| Compound | Space group | System | Functional | Result | measured |
|---|---|---|---|---|---|
| AuSr₂As | Fm-3m | - | PBEsol, quasi-harmonic to first order, at constant pressure, with the electrons' part, if any | molar heat capacity Cp at 300 K using the PBEsol functional 100.4 J/(mol K) | - |
| AlH3 | R-3c | - | PBEsol | lowest zone-center optical phonon frequency (negative if imaginary) 286.3 cm-1; average linear CTE at 300 K 8.964 10⁻⁶/K; linear thermal expansion coefficient perpendicular to the c axis at 300 K 11.54 10⁻⁶/K; c-axis coefficient of thermal expansion (CTE) at 300 K 3.815 10⁻⁶/K; heat-capacity-weighted average of the mode Grüneisen parameters at 300 K 0.461; isobaric heat capacity at 300 K 40.24 J/(mol K) | heat capacity = 9.61 cal/(mol K) (hexagonal, 298.15 K, calorimetry) |
| cubic TiRb₂F₆ | - | - | PBEsol, harmonic | top-to-bottom frequency ratio of the lowest-lying gap in the PBEsol phonon spectrum (1 when there is no gap) 1.14; harmonic ZPVE at the GGA-PBEsol level 42.0 meV atom⁻¹; S_vib (298 K, PBEsol) 319.5 J/(mol K); isochoric heat capacity at T = 298 K from harmonic lattice dynamics (DFT-PBEsol) 194.4 J/(mol K); octahedral tilt frequency ω_tilt (PBEsol, negative if imaginary) 19 cm-1 | - |
| Cs6Te2BrCl | P4mm | - | a learned potential, harmonic, on a structure that the potential relaxed and DFT didn't | edge ratio ν_high/ν_low of the lowest-lying vibrational band gap predicted by an ML potential (1 for a gapless spectrum) 1; EZP (ML potential) 11.7 meV atom⁻¹; vibrational entropy at 298 K from a machine-learning potential 573 J/(mol K) | - |
| B2 NiAl | Pm-3m | - | PET-OMAD-S (machine-learned potential) | average linear CTE at 300 K 13.90 10⁻⁶/K; heat-capacity-weighted average of the mode Grüneisen parameters at 300 K 2.050; isobaric heat capacity at 300 K 45.88 J/(mol K); entropy at 298.15 K 52.92 J/(mol K) | linear thermal expansion coefficient = 15.1 10⁻⁶/K (B2 (CsCl type)), heat capacity = 45.9 J/(mol K) (300 K), standard entropy = 54.1 J/(mol K) (cubic, 298 K) |
| U4Os7Si6 | Im-3m | - | PET-OMat, quasi-harmonic to first order, at constant pressure (on a structure that the potential relaxed and DFT didn't) | molar heat capacity Cp at 300 K using a machine-learning force field 391 J/(mol K) | - |
| Cu₂CaSi₂ | I4/mmm | - | PET-OMAD, quasi-harmonic to first order, at constant pressure (on a structure that the potential relaxed and DFT didn't) | molar heat capacity Cp at 300 K using a machine-learning force field 116.0 J/(mol K) | - |
| W₂KO₆ | P4/mmm | - | PET-MAD, harmonic (on a structure that the potential relaxed and DFT didn't) | edge ratio ν_high/ν_low of the lowest-lying vibrational band gap predicted by an ML potential (1 for a gapless spectrum) 1; EZP (ML potential) 61.3 meV atom⁻¹; vibrational entropy at 298 K from a machine-learning potential 180.0 J/(mol K); harmonic phonon heat capacity at 298 K calculated with a machine-learned potential 179.1 J/(mol K) | - |
| AlSb | - | - | PBEsol | average linear CTE at 300 K 3.939 10⁻⁶/K; heat-capacity-weighted average of the mode Grüneisen parameters at 300 K 0.494; isobaric heat capacity at 300 K 45.64 J/(mol K); entropy at 298.15 K 66.54 J/(mol K) | linear thermal expansion coefficient = 4.88 10⁻⁶/K (300 K), Grüneisen parameter = 0.6 (high-temperature value, thermal expansion), heat capacity = 11.07 cal/(mol K) (298 K), standard entropy = 63 J/(mol K) (zincblende, 298 K) |
| AcPrI₆ | P-6 | - | PET-OMat, harmonic (on a structure that the potential relaxed and DFT didn't) | edge ratio ν_high/ν_low of the lowest-lying vibrational band gap predicted by an ML potential (1 for a gapless spectrum) 1; EZP (ML potential) 13.9 meV atom⁻¹; vibrational entropy at 298 K from a machine-learning potential 420.0 J/(mol K); harmonic phonon heat capacity at 298 K calculated with a machine-learned potential 196.8 J/(mol K) | - |
| Heusler Ga₂RhLi | - | - | PET-OMAD-S (machine-learned potential) | lowest zone-center optical phonon frequency (negative if imaginary) 161.6 cm-1; average linear CTE at 300 K 16.07 10⁻⁶/K; heat-capacity-weighted average of the mode Grüneisen parameters at 300 K 1.971; isobaric heat capacity at 300 K 93.40 J/(mol K); entropy at 298.15 K 125.60 J/(mol K) | - |
| AlB2-type VB₂ | P6/mmm | 15 GPa | PBEsol | entropy at 298.15 K 27.771 J/(mol K) | VB2 (P6/mmm) at ambient pressure: standard entropy = 30.12 J/(mol K) (298.15 K) |
| rock-salt NaCl | Fm-3m | - | PBE | average linear CTE at 300 K 39.50 10⁻⁶/K; heat-capacity-weighted average of the mode Grüneisen parameters at 300 K 1.673; isobaric heat capacity at 300 K 50.82 J/(mol K); entropy at 298.15 K 73.42 J/(mol K) | linear thermal expansion coefficient = 40 10⁻⁶/K (cubic, single crystal, 298 K), Grüneisen parameter = 1.57 (283 K), heat capacity = 50.51 J/(mol K) (298 K), standard entropy = 72.1 J/(mol K) (halite, 298.15 K) |
| Ru₂SrP₂ | I4/mmm | - | PBEsol | lowest zone-center optical phonon frequency (negative if imaginary) 100.8 cm-1; average linear CTE at 300 K 11.11 10⁻⁶/K; heat-capacity-weighted average of the mode Grüneisen parameters at 300 K 1.229; isobaric heat capacity at 300 K 113.10 J/(mol K); entropy at 298.15 K 141.75 J/(mol K) | - |
| KAgBi2S4 | R-3m | - | PBEsol, harmonic, at constant volume | isochoric heat capacity at T = 298 K from harmonic lattice dynamics (DFT-PBEsol) 191.2 J/(mol K) | - |
| NaCl-type HfC | - | - | PBEsol | average linear CTE at 300 K 5.264 10⁻⁶/K; heat-capacity-weighted average of the mode Grüneisen parameters at 300 K 1.575; isobaric heat capacity at 300 K 37.92 J/(mol K); entropy at 298.15 K 39.16 J/(mol K) | linear thermal expansion coefficient = 6.4 10⁻⁶/K (cubic, 298 to 1273 K), heat capacity = 37.5 J/(mol K) (298 K), standard entropy = 40.1 J/(mol K) (298 K) |
| SnMgTl₂Te₄ | I-42m | element: Tl | PBEsol, harmonic | top-to-bottom frequency ratio of the lowest-lying gap in the PBEsol phonon spectrum (1 when there is no gap) 1.09; harmonic ZPVE at the GGA-PBEsol level 17.0 meV atom⁻¹; S_vib (298 K, PBEsol) 416.8 J/(mol K); isochoric heat capacity at T = 298 K from harmonic lattice dynamics (DFT-PBEsol) 195.2 J/(mol K); phonon band centre of the Tl sublattice (DFT-PBEsol) 38 cm-1; DFT-PBEsol per-axis ⟨u²⟩^(1/2) of Tl at T = 298 K 0.195 Å | - |
| Sn₂InCsS₆ | P-31m | - | PBEsol, harmonic, at constant volume | isochoric heat capacity at T = 298 K from harmonic lattice dynamics (DFT-PBEsol) 231 J/(mol K) | - |
| Ni3ZnN | Pm-3m | - | PBEsol, quasi-harmonic to first order, at constant pressure | molar heat capacity Cp at 300 K using the PBEsol functional 111.0 J/(mol K) | - |
| Mg2Pd5CdBi2 | R3m | - | a learned potential, quasi-harmonic to first order, at constant pressure, on a structure that the potential relaxed and DFT didn't | molar heat capacity Cp at 300 K using a machine-learning force field 254 J/(mol K) | - |
| Cd₂TeS | Cm | - | PET-OMAD-S (machine-learned potential) | average linear CTE at 300 K 4.611 10⁻⁶/K; heat-capacity-weighted average of the mode Grüneisen parameters at 300 K 0.487; isobaric heat capacity at 300 K 95.60 J/(mol K); entropy at 298.15 K 170.56 J/(mol K) | - |
| Pb₇Li₄ | Immm | - | a learned potential, harmonic, at constant volume, on a structure that the potential relaxed and DFT didn't | harmonic phonon heat capacity at 298 K calculated with a machine-learned potential 263 J/(mol K) | - |
| TiHfB₄ | Pmmm | - | PET-OMAD-S (machine-learned potential) | average linear CTE at 300 K 5.223 10⁻⁶/K; heat-capacity-weighted average of the mode Grüneisen parameters at 300 K 1.258; isobaric heat capacity at 300 K 95.46 J/(mol K); entropy at 298.15 K 73.86 J/(mol K) | - |
| Pb₇Rh₃ | Im-3m | - | PBEsol, quasi-harmonic to first order, at constant pressure, with the electrons' part, if any | molar heat capacity Cp at 300 K using the PBEsol functional 257 J/(mol K) | - |
| Al₅Si₅C₆N₄ | P3m1 | - | a learned potential, quasi-harmonic to first order, at constant pressure, on a structure that the potential relaxed and DFT didn't | molar heat capacity Cp at 300 K using a machine-learning force field 292 J/(mol K) | - |
| akimotoite (MgSiO₃) | - | 3 GPa | PET-OMAD-S (machine-learned potential) | lowest zone-center optical phonon frequency (negative if imaginary) 285.9 cm-1; average linear CTE at 300 K 6.221 10⁻⁶/K; linear thermal expansion coefficient perpendicular to the c axis at 300 K 5.889 10⁻⁶/K; c-axis coefficient of thermal expansion (CTE) at 300 K 6.885 10⁻⁶/K; heat-capacity-weighted average of the mode Grüneisen parameters at 300 K 1.289; isobaric heat capacity at 300 K 79.80 J/(mol K) | MgSiO3 (R-3) at ambient pressure: linear thermal expansion coefficient = 8.13 10⁻⁶/K (298 to 876 K, X-ray cell volumes), heat capacity = 77 J/(mol K) (300 K, smoothed fit to three published calorimetric data sets); MgSiO3 (enstatite, Pbca) at ambient pressure: Grüneisen parameter = 1.23 (300 K); MgSiO3 (ilmenite, R-3) at ambient pressure: linear thermal expansion coefficient = 10 10⁻⁶/K (along c, 298 to 876 K) |
| Sr3CaF8 | Pm-3m | - | PET-OMAD-S (machine-learned potential) | average linear CTE at 300 K 19.47 10⁻⁶/K; heat-capacity-weighted average of the mode Grüneisen parameters at 300 K 1.760; isobaric heat capacity at 300 K 279.0 J/(mol K); entropy at 298.15 K 319.7 J/(mol K) | - |
| Ir₃Zr₅Sc₂ | P4/mbm | element: Sc | a learned potential, harmonic, at constant volume, on a structure that the potential relaxed and DFT didn't | harmonic phonon heat capacity at 298 K calculated with a machine-learned potential 239 J/(mol K) | - |
| Mo₃Cs₂As₃ | P-6m2 | - | PBEsol, quasi-harmonic to first order, at constant pressure, with the electrons' part, if any | molar heat capacity Cp at 300 K using the PBEsol functional 197.6 J/(mol K) | - |
| BiAgSe₂ | P-3m1 | - | PBEsol, harmonic | top-to-bottom frequency ratio of the lowest-lying gap in the PBEsol phonon spectrum (1 when there is no gap) 1; harmonic ZPVE at the GGA-PBEsol level 17.2 meV atom⁻¹; S_vib (298 K, PBEsol) 190.4 J/(mol K) | - |
| Bi₂LuO₄Br | P4/mmm | - | PBEsol | lowest zone-center optical phonon frequency (negative if imaginary) 58.60 cm-1; average linear CTE at 300 K 14.46 10⁻⁶/K; heat-capacity-weighted average of the mode Grüneisen parameters at 300 K 1.383; isobaric heat capacity at 300 K 174.48 J/(mol K); entropy at 298.15 K 229.60 J/(mol K) | - |
| H₂O | Pca2₁ | - | r2SCAN+rVV10, harmonic, at constant volume | harmonic heat capacity CV at 298 K (r2SCAN) 32.7 J/(mol K) | H2O (ice, P63/mmc): heat capacity = 36.75 J/(mol K) (273 K) |